Task: estimate the r²SCAN result for alpha-LuAlB$_4$.
Answer: enthalpy of formation -0.54 eV per atom

Task: estimate the PBEsol+DMFT at 1200 K result for cubic CoO (Fm$\bar{3}$m, no. 225) (double counting: following, kelvin: 1200).
Answer: percentage of magnetic-ion-derived states at the poorer edge of the DMFT gap E$_g$, reported as 0 if E$_g$ is zero or set by a wide band 0.0 %

Experiment gives LiI (Fm-3m) an optical gap of 5.94 eV (lowest exciton peak).
Task: estimate the GW (G₀W₀@LDA) result for LiI (Fm-3m).
Answer: calculated smallest valence-to-conduction band gap at the same k-point 6.220 eV

Task: estimate the PBE+D3(BJ) result for an atomically thin sheet of NbSe$_2$ (P6$_3$/mmc, no. 194) (1-layer).
Answer: energy of cleavage 0.56 J/m²